Crystal	Space group	Theory	Result	experiment
B2O3	Fdd2, No. 43	r2SCAN+rVV10	volume per atom 12.7 Å³ per atom	B2O3 (P3121): volume = 9.05 Å³/atom (diffraction)
NaLaZr2O6	P4/mmm, No. 123	r2SCAN meta-GGA	cell parameter a 4.088 Å; lattice constant c 8.338 Å; ρ_calc 5.247 g/cm^3; mean nearest-neighbour distance 2.216 Å	-
Lu2O3(100)/AgYTe2(001)	-	r2SCAN+rVV10	work per unit area to separate the interface into two free surfaces 1.67 J/m^2; minimum interfacial distance 2.10 Å; interface dipole potential step ΔV -0.697 eV	-
Rb5PaSe5	C2/m, No. 12	r2SCAN+rVV10	ΔEf -1.44 eV/atom	-